Calculated properties

- LaPO4 (space group P21/c): optB86b-vdW rigidity modulus μ of the isotropic aggregate 52.8 GPa, isotropic Young's modulus 137 GPa, polycrystalline Poisson's ratio ν 0.300, C11 246 GPa, C12 70.6 GPa, C13 68.3 GPa [experiment: shear modulus 52 GPa (monazite), Young's modulus 151 GPa (polycrystal), Poisson's ratio 0.28 (monazite)]